Computed values

Calculations on hexagonal H12 Pd4 Sr3 (space group P-6m2) with r²SCAN yield a volume of 11.9 Å³/atom.
Calculations on orthorhombic As1 Li1 Mo1 O6 (space group Pna21) with r²SCAN yield a volume of 11.4 Å³/atom. When As1 Li1 Mo1 O6 (Pna21) is measured, the volume is 11.39 Å³/atom (diffraction).
Calculations on rhombohedral O1 Rb1 Tl1 (space group R3m) with MACE-MPA-0 (machine-learned potential) yield a volume of 25.4 Å³/atom.
With r²SCAN, we obtain for rhombohedral As2 Be1 Cs1 K2 Rb1 (space group R3m) a volume of 38.0 Å³/atom.